Computed values

Compound & Space group & Functional & Volume in the random-phase approximation [Å³ per atom] & measured \\
\hline
NaAl(CO3)(OH)2 & Imma & the RPA on the volume (on PBEsol's orbitals) & 9.94 & volume 9.84 Å³/atom (diffraction) \\